{"compound": "CsNp2F7", "space_group": "Amm2", "method": "r2SCAN+U", "energy above the ground-state hull [meV/atom]": 79, "mass density [g/cm3]": 5.89}
{"compound": "GdVO4", "space_group": "I41/a", "method": "r²SCAN", "energy above the ground-state hull [meV/atom]": 22, "cohesive energy Ec [eV/atom]": 6.57, "mass density [g/cm3]": 6.18, "measured": "GdVO4 (I41/amd): density = 5.47 g/cm³ (single crystal)"}
{"compound": "monoclinic CaYNiSe₃", "space_group": "C2/m, no. 12", "method": "r²SCAN", "energy above the ground-state hull [meV/atom]": 96, "cohesive energy Ec [eV/atom]": 4.73, "mass density [g/cm3]": 5.10}
{"compound": "TlF", "space_group": "Pbcm", "method": "r2SCAN+rVV10", "energy above the ground-state hull [meV/atom]": 0.0, "cohesive energy Ec [eV/atom]": 3.51, "mass density [g/cm3]": 9.07, "E_form (SOC) [eV/atom]": -1.805, "measured": "cohesive energy = 582 kJ/mol (heats of formation), density = 8.23 g/cm³ (277 K), formation enthalpy = -1.68 eV/atom (298 K)"}
{"compound": "NASICON-type MnTi₄(PO₄)₆", "method": "r2SCAN+U", "energy above the ground-state hull [meV/atom]": 0.0, "mass density [g/cm3]": 3.04, "measured": "density = 3.083 g/cm³ (single crystal, calculated from X-ray cell, X-ray diffraction)"}
{"compound": "trigonal AgPdAsO₆", "space_group": "P-31c, no. 163", "method": "r²SCAN", "energy above the ground-state hull [meV/atom]": 92, "cohesive energy Ec [eV/atom]": 3.61, "mass density [g/cm3]": 6.47}
{"compound": "cubic BaSrBiInO₆", "space_group": "F-43m, no. 216", "method": "r²SCAN", "energy above the ground-state hull [meV/atom]": 46, "cohesive energy Ec [eV/atom]": 4.66, "mass density [g/cm3]": 7.23, "E_form (SOC) [eV/atom]": -2.052}
{"compound": "CaMnO3", "space_group": "I4/mmm", "method": "r2SCAN+U", "energy above the ground-state hull [meV/atom]": 32, "mass density [g/cm3]": 4.60}
{"compound": "orthorhombic Zr₂AtCl₅", "space_group": "Amm2, no. 38", "method": "r2SCAN+rVV10", "energy above the ground-state hull [meV/atom]": 18, "mass density [g/cm3]": 3.97, "E_form (SOC) [eV/atom]": -1.862}
{"compound": "triclinic LaAg(SO₄)₂", "space_group": "P-1, no. 2", "method": "r²SCAN", "energy above the ground-state hull [meV/atom]": 0.0, "cohesive energy Ec [eV/atom]": 4.91, "mass density [g/cm3]": 4.74}
{"compound": "YbVO4", "space_group": "I41/amd", "method": "r²SCAN", "energy above the ground-state hull [meV/atom]": 0.0, "cohesive energy Ec [eV/atom]": 6.08, "mass density [g/cm3]": 6.20}
{"compound": "Cs5H3Br2", "space_group": "C2/m", "method": "r2SCAN+rVV10", "energy above the ground-state hull [meV/atom]": 34, "cohesive energy Ec [eV/atom]": 2.36, "mass density [g/cm3]": 3.64}
{"compound": "monoclinic BaLaF₅", "space_group": "C2/c, no. 15", "method": "r²SCAN", "energy above the ground-state hull [meV/atom]": 30, "cohesive energy Ec [eV/atom]": 5.83, "mass density [g/cm3]": 5.33}
{"compound": "rhombohedral Pb₄LaSb₃O₁₃", "space_group": "R3m, no. 160", "method": "r²SCAN", "energy above the ground-state hull [meV/atom]": 3, "cohesive energy Ec [eV/atom]": 4.61, "mass density [g/cm3]": 8.07, "E_form (SOC) [eV/atom]": -1.702}
{"compound": "trigonal Y₆MgSi₂S₁₄", "space_group": "P3, no. 143", "method": "r²SCAN", "energy above the ground-state hull [meV/atom]": 0.0, "cohesive energy Ec [eV/atom]": 5.28, "mass density [g/cm3]": 3.68, "measured": "Y6MgSi2S14 (hexagonal, P63): density = 3.745 g/cm³ (single crystal, calculated from X-ray cell)"}
{"compound": "triclinic HgAlBr₄", "space_group": "P-1, no. 2", "method": "r2SCAN+rVV10", "energy above the ground-state hull [meV/atom]": 0.0, "cohesive energy Ec [eV/atom]": 2.75, "mass density [g/cm3]": 4.93, "E_form (SOC) [eV/atom]": -1.006}
{"compound": "tetragonal lead fluorobromide", "space_group": "P4/nmm, no. 129", "method": "r²SCAN", "energy above the ground-state hull [meV/atom]": 0.0, "cohesive energy Ec [eV/atom]": 3.54, "mass density [g/cm3]": 7.52, "E_form (SOC) [eV/atom]": -1.742}
{"compound": "orthorhombic TlGa₃I₄", "space_group": "Cmmm, no. 65", "method": "r2SCAN+rVV10", "energy above the ground-state hull [meV/atom]": 126, "cohesive energy Ec [eV/atom]": 2.53, "mass density [g/cm3]": 5.27, "E_form (SOC) [eV/atom]": -0.342}
{"compound": "orthorhombic iodosyl trifluoride", "space_group": "P2₁2₁2₁, no. 19", "method": "r2SCAN+rVV10", "energy above the ground-state hull [meV/atom]": 6, "cohesive energy Ec [eV/atom]": 2.72, "mass density [g/cm3]": 4.48, "E_form (SOC) [eV/atom]": -1.315}
{"compound": "tetragonal Ca₂FeO₃Br", "space_group": "P4/nmm, no. 129", "method": "r2SCAN+U+rVV10", "energy above the ground-state hull [meV/atom]": 0.0, "mass density [g/cm3]": 4.07}
{"compound": "triclinic ordered Ga₀.₅Al₁.₅O₃", "space_group": "P-1, no. 2", "method": "r²SCAN", "energy above the ground-state hull [meV/atom]": 12, "cohesive energy Ec [eV/atom]": 6.06, "mass density [g/cm3]": 4.27}
{"compound": "tetragonal Fr₃MnCl₅", "space_group": "I4/mcm, no. 140", "method": "r2SCAN+U+rVV10", "energy above the ground-state hull [meV/atom]": 17, "mass density [g/cm3]": 4.68, "E_form (SOC) [eV/atom]": -2.053}
{"compound": "monoclinic KI₂", "space_group": "C2/m, no. 12", "method": "r2SCAN+rVV10", "energy above the ground-state hull [meV/atom]": 27, "cohesive energy Ec [eV/atom]": 2.39, "mass density [g/cm3]": 3.54, "E_form (SOC) [eV/atom]": -1.103}
{"compound": "Ba2PdZrO6", "space_group": "Fm-3m", "method": "r²SCAN", "energy above the ground-state hull [meV/atom]": 9, "cohesive energy Ec [eV/atom]": 5.71, "mass density [g/cm3]": 6.87}
{"compound": "triclinic NiV₃(PO₄)₆", "space_group": "P1, no. 1", "method": "r2SCAN+U", "energy above the ground-state hull [meV/atom]": 60, "mass density [g/cm3]": 3.09}
{"compound": "rhombohedral Tl₃MoF₆", "space_group": "R-3m, no. 166", "method": "r2SCAN+U", "energy above the ground-state hull [meV/atom]": 41, "mass density [g/cm3]": 7.29, "E_form (SOC) [eV/atom]": -2.205}
{"compound": "trigonal CsBaBiCl₆", "space_group": "P-31c, no. 163", "method": "r2SCAN+rVV10", "energy above the ground-state hull [meV/atom]": 97, "cohesive energy Ec [eV/atom]": 3.53, "mass density [g/cm3]": 3.32, "E_form (SOC) [eV/atom]": -1.985}
{"compound": "demicheleite-(I) (bismuth sulfoiodide)", "method": "r2SCAN+rVV10", "energy above the ground-state hull [meV/atom]": 0.0, "cohesive energy Ec [eV/atom]": 2.86, "mass density [g/cm3]": 6.59, "E_form (SOC) [eV/atom]": -0.401, "measured": "density = 6.6 g/cm³ (paraelectric phase I), formation enthalpy = -120 kJ/mol (at 298 K, by electromotive force measurements)"}
{"compound": "rhombohedral K₂Ni₃PdF₁₂", "space_group": "R-3m, no. 166", "method": "r2SCAN+U", "energy above the ground-state hull [meV/atom]": 75, "mass density [g/cm3]": 3.63}
{"compound": "hexagonal ordered W₀.₅Mo₀.₅Se₂", "space_group": "P-6m2, no. 187", "method": "r2SCAN+rVV10", "energy above the ground-state hull [meV/atom]": 3, "cohesive energy Ec [eV/atom]": 4.88, "mass density [g/cm3]": 7.97, "E_form (SOC) [eV/atom]": -0.669}
{"compound": "monoclinic Li₂Mn(AsO₄)(CO₃)", "space_group": "P2₁/m, no. 11", "method": "r2SCAN+U", "energy above the ground-state hull [meV/atom]": 39, "mass density [g/cm3]": 3.17}
{"compound": "monoclinic C₁₀H₁₄O₄Pd", "space_group": "P2₁/c, no. 14", "method": "r2SCAN+rVV10", "energy above the ground-state hull [meV/atom]": 179, "cohesive energy Ec [eV/atom]": 4.66, "mass density [g/cm3]": 1.99}